Values from experiment

| formula | conventional cell volume, experimental |
|---|---|
| Na3P (Na3As type, P63/mmc, 8 atoms per cell) | 188.9 Å³, or 23.62 Å³ per atom |
| CaAl4 (D1_3, I4/mmm, Z = 2) | 209.8 Å³, or 20.98 Å³ per atom |
| Ti (hcp, P63/mmc, 2 atoms per cell, 293 K, derived from rounded cell volume and c/a) | 35.35 Å³, or 17.67 Å³ per atom |
| H5C3 (P-1, 32 atoms per cell, 2 K, diffraction) | 252.6 Å³, or 7.89 Å³ per atom |
| SrPt2Sb2 (CaBe2Ge2 type, P4/nmm, 10 atoms per cell, earlier literature report of tetragonal cell) | 223.8 Å³, or 22.38 Å³ per atom |
| TiCu (γ, B11, P4/nmm, Z = 2) | 56.97 Å³, or 14.24 Å³ per atom |
| K3MoF6 ((NH4)3FeF6 type, Fm-3m, 40 atoms per cell, single crystal, X-ray diffraction) | 677.8 Å³, or 16.94 Å³ per atom |
| SmRh2Si2 (I4/mmm, Z = 2) | 165.1 Å³, or 16.51 Å³ per atom |
| Tb2Ru2O7 (Fd-3m, Z = 8, neutron diffraction) | 1063 Å³, or 12.08 Å³ per atom |
| LuVO4 (I41/amd, Z = 4, 298 K, diffraction) | 307.3 Å³, or 12.80 Å³ per atom |
| BaCu2S2 (Pna21, Z = 4, 293 K, diffraction) | 386.6 Å³, or 19.33 Å³ per atom |
| CrO3 (Ama2, 16 atoms per cell, diffraction) | 235.3 Å³, or 14.71 Å³ per atom |